CdCl2 (Pnnm, orthorhombic) by PBEsol => minimum optical phonon frequency ω_min at the Γ point (imaginary modes negative) 52.32 cm⁻¹, linear CTE α_avg (300 K) 21.69 ppm/°C, thermodynamic Grüneisen parameter γth at 300 K 1.304, CP(T = 300 K) 73.44 J/(mol K), entropy at 298.15 K 120.96 J/(mol K); vs expt.: CdCl2 (R-3m): heat capacity = 74.7 J/(mol K) (298 K), standard entropy = 118.4 J/(mol K) (298 K)
Heusler GaNi2Ti (Fm-3m, cubic) by PBEsol => minimum optical phonon frequency ω_min at the Γ point (imaginary modes negative) 123.1 cm⁻¹, linear CTE α_avg (300 K) 12.02 ppm/°C, thermodynamic Grüneisen parameter γth at 300 K 2.072, CP(T = 300 K) 97.68 J/(mol K), entropy at 298.15 K 129.36 J/(mol K)
Ni2NaO4 (C2/m, monoclinic), double counting: following, kelvin: 600 by PBEsol+DMFT at 600 K => magnetic-ion share of the DMFT DOS at the gap edge where that share is smaller (0 if gapless or if a wide band sets the gap) 0.0 %, electronic heat capacity coefficient by DMFT 42.0 mJ/(mol K²)
hexagonal HfB2, at 10 GPa by PBEsol => minimum optical phonon frequency ω_min at the Γ point (imaginary modes negative) 472.9 cm⁻¹, linear CTE α_avg (300 K) 3.962 ppm/°C, linear thermal expansion coefficient perpendicular to the c axis at 300 K 3.275 ppm/°C, αc at 300 K 5.338 ppm/°C, thermodynamic Grüneisen parameter γth at 300 K 1.312, CP(T = 300 K) 46.77 J/(mol K); vs expt.: HfB2 (P6/mmm) at ambient pressure: linear thermal expansion coefficient = 6.3 10⁻⁶/K (300 to 1300 K), linear thermal expansion coefficient = 6.39 10⁻⁶/K (polycrystal, in the basal plane, 298 to 1023 K, high-temperature X-ray diffraction), linear thermal expansion coefficient = 6 10⁻⁶/K (along c, 300 K, high-temperature X-ray powder diffraction), heat capacity = 11.89 cal/(mol K) (293 K)
Sc3Mg3Pd2Ag (P-62m) by a learned potential, harmonic, at constant volume, on a structure that the potential relaxed and DFT didn't => harmonic heat capacity at 298 K by a learned potential 211.5 J/(mol K)
D022 Al3Nb by PBEsol => entropy at 298.15 K 89.28 J/(mol K)
PtPdMg2 (I4/mmm, tetragonal) by PBEsol, harmonic => PBEsol first phonon gap edge ratio (upper/lower, 1 if gapless) 1.58, ZPE (PBEsol) 35.0 meV atom⁻¹, phonon entropy at 298 K calculated with the PBEsol functional 128.4 J/(mol K)
CuSrP (P6_3/mmc, hexagonal) by PET-OMAD-S (machine-learned potential) => minimum optical phonon frequency ω_min at the Γ point (imaginary modes negative) 95.48 cm⁻¹, linear CTE α_avg (300 K) 9.922 ppm/°C, thermodynamic Grüneisen parameter γth at 300 K 1.009, CP(T = 300 K) 71.01 J/(mol K), entropy at 298.15 K 100.32 J/(mol K)
InGe3Si6 (I-4m2, tetragonal) by PBEsol, quasi-harmonic to first order, at constant pressure => constant-pressure heat capacity at 300 K calculated with PBEsol 216 J/(mol K)
A15 V3Sb (Pm-3n) by PET-OMAD-S (machine-learned potential) => minimum optical phonon frequency ω_min at the Γ point (imaginary modes negative) 115.3 cm⁻¹, linear CTE α_avg (300 K) 8.746 ppm/°C, thermodynamic Grüneisen parameter γth at 300 K 1.780, CP(T = 300 K) 92.20 J/(mol K), entropy at 298.15 K 106.44 J/(mol K)
MgAgSb (P4/nmm) by PET-MAD, harmonic (on a structure that the potential relaxed and DFT didn't) => MLIP ratio of the top to the bottom of the first phonon gap (1 if gapless) 1.04, EZP (ML potential) 20.6 meV atom⁻¹, MLIP vibrational entropy S_vib at 298 K 133.5 J/(mol K), harmonic heat capacity at 298 K by a learned potential 72.6 J/(mol K)
Hf2CoCuSn2 (I-42d), element: Sn by PBEsol, harmonic, at constant volume => isochoric heat capacity at T = 298 K from harmonic lattice dynamics (DFT-PBEsol) 141.6 J/(mol K)
cubic Laves phase Rh2Y by PBEsol => minimum optical phonon frequency ω_min at the Γ point (imaginary modes negative) 69.95 cm⁻¹, linear CTE α_avg (300 K) 8.589 ppm/°C, thermodynamic Grüneisen parameter γth at 300 K 1.905, CP(T = 300 K) 73.80 J/(mol K), entropy at 298.15 K 107.94 J/(mol K)
HgLu2S4 (P-1, triclinic) by r²SCAN+rVV10, harmonic => upper-to-lower edge frequency ratio of the lowest phonon band gap (r2SCAN, 1 if no gap) 1.18, phonon zero-point energy computed with the r2SCAN functional 33.5 meV atom⁻¹, r2SCAN vibrational entropy at 298 K 248.5 J/(mol K)
Tl3Tm (Pm-3m, cubic) by PBEsol, quasi-harmonic to first order, at constant pressure => constant-pressure heat capacity at 300 K calculated with PBEsol 104.4 J/(mol K)
K6NaAuSe3 (P63mc) by a learned potential, quasi-harmonic to first order, at constant pressure, on a structure that the potential relaxed and DFT didn't => constant-pressure heat capacity at 300 K from a machine-learning potential 275 J/(mol K)
Zn2Au4Na (I4/mmm, tetragonal) by PBEsol, harmonic, at constant volume => isochoric heat capacity at T = 298 K from harmonic lattice dynamics (DFT-PBEsol) 169.4 J/(mol K)
TeO2 (P-421m) by a learned potential, harmonic, at constant volume, on a structure that the potential relaxed and DFT didn't => harmonic heat capacity at 298 K by a learned potential 58.2 J/(mol K); vs expt.: TeO2 (P41212): heat capacity = 63.9 J/(mol K) (298 K)
Co2Na5S5 (I4mm, tetragonal) by PBEsol+DMFT at 600 K with a fixed double counting => magnetic-ion share of the DMFT DOS at the gap edge where that share is smaller (0 if gapless or if a wide band sets the gap) 0.0 %, electronic heat capacity coefficient by DMFT 32 mJ/(mol K²)
Ga3Er (Pm-3m, cubic) by r²SCAN, quasi-harmonic to first order, at constant pressure, with the electrons' part, if any => heat capacity at constant pressure at 300 K (r2SCAN) 100.8 J/(mol K)
HfRuPdSi2 (I-4m2) by PET-OMAD-S (machine-learned potential) => minimum optical phonon frequency ω_min at the Γ point (imaginary modes negative) 93.63 cm⁻¹, linear CTE α_avg (300 K) 8.875 ppm/°C, thermodynamic Grüneisen parameter γth at 300 K 2.077, CP(T = 300 K) 111.20 J/(mol K), entropy at 298.15 K 143.70 J/(mol K)
cubic SrF2 by PET-OMAD-S (machine-learned potential) => minimum optical phonon frequency ω_min at the Γ point (imaginary modes negative) 212.4 cm⁻¹, linear CTE α_avg (300 K) 18.92 ppm/°C, thermodynamic Grüneisen parameter γth at 300 K 1.762, CP(T = 300 K) 70.20 J/(mol K), entropy at 298.15 K 82.92 J/(mol K); vs expt.: linear thermal expansion coefficient = 18.4 10⁻⁶/K (293 K), Grüneisen parameter = 1.604 (fluorite, 300 K), heat capacity = 69.9 J/(mol K) (polycrystal, cast), standard entropy = 82.1 J/(mol K) (298 K)
CuYSi (P6_3/mmc, hexagonal) by PBEsol, harmonic => PBEsol first phonon gap edge ratio (upper/lower, 1 if gapless) 1.36, ZPE (PBEsol) 34.7 meV atom⁻¹, phonon entropy at 298 K calculated with the PBEsol functional 94.2 J/(mol K)
Pb3La (Pm-3m, cubic) by PBEsol => linear CTE α_avg (300 K) 17.38 ppm/°C, thermodynamic Grüneisen parameter γth at 300 K 2.016, CP(T = 300 K) 103.52 J/(mol K), entropy at 298.15 K 215.88 J/(mol K); vs expt.: linear thermal expansion coefficient = 17.7 10⁻⁶/K (298 K, thermal expansion measured between 77 and 900 K)
hexagonal K3Sb by PET-OMAD-S (machine-learned potential) => minimum optical phonon frequency ω_min at the Γ point (imaginary modes negative) 35.28 cm⁻¹, linear CTE α_avg (300 K) 42.87 ppm/°C, linear thermal expansion coefficient perpendicular to the c axis at 300 K 36.45 ppm/°C, αc at 300 K 55.69 ppm/°C, thermodynamic Grüneisen parameter γth at 300 K 1.607, CP(T = 300 K) 104.40 J/(mol K)
DyB3O6 (P1) by a learned potential, quasi-harmonic to first order, at constant pressure, on a structure that the potential relaxed and DFT didn't => constant-pressure heat capacity at 300 K from a machine-learning potential 139 J/(mol K)
Hf2CsSe6 (Immm, orthorhombic) by PBEsol, harmonic => PBEsol first phonon gap edge ratio (upper/lower, 1 if gapless) 1.03, ZPE (PBEsol) 24.5 meV atom⁻¹, phonon entropy at 298 K calculated with the PBEsol functional 354.6 J/(mol K), isochoric heat capacity at T = 298 K from harmonic lattice dynamics (DFT-PBEsol) 216.0 J/(mol K)
Fe2TiSc3Si4 (Cm, monoclinic) by PET-OMat, harmonic (on a structure that the potential relaxed and DFT didn't) => MLIP ratio of the top to the bottom of the first phonon gap (1 if gapless) 1.1, EZP (ML potential) 46.8 meV atom⁻¹, MLIP vibrational entropy S_vib at 298 K 237 J/(mol K), harmonic heat capacity at 298 K by a learned potential 218 J/(mol K)
L12 Pd3Ti (Pm-3m) by PET-OMAD-S (machine-learned potential) => minimum optical phonon frequency ω_min at the Γ point (imaginary modes negative) 139.4 cm⁻¹, linear CTE α_avg (300 K) 12.44 ppm/°C, thermodynamic Grüneisen parameter γth at 300 K 2.585, CP(T = 300 K) 97.60 J/(mol K), entropy at 298.15 K 134.36 J/(mol K)
GaAs by PBEsol => linear CTE α_avg (300 K) 6.215 ppm/°C, thermodynamic Grüneisen parameter γth at 300 K 0.754, CP(T = 300 K) 46.70 J/(mol K), entropy at 298.15 K 66.04 J/(mol K); vs expt.: linear thermal expansion coefficient = 6 10⁻⁶/K (298 K), Grüneisen parameter = 0.72 (298 K), heat capacity = 50.6 J/(mol K) (zincblende, 300 K), standard entropy = 64 J/(mol K)
Zn2TlY3 (P-3m1, trigonal) by PET-OMAD-S (machine-learned potential) => linear CTE α_avg (300 K) 13.59 ppm/°C, thermodynamic Grüneisen parameter γth at 300 K 1.433, CP(T = 300 K) 148.68 J/(mol K), entropy at 298.15 K 265.62 J/(mol K)
Ti4Nd4O9Se5 (P4/mmm, tetragonal) by a learned potential, harmonic, at constant volume, on a structure that the potential relaxed and DFT didn't => harmonic heat capacity at 298 K by a learned potential 466 J/(mol K)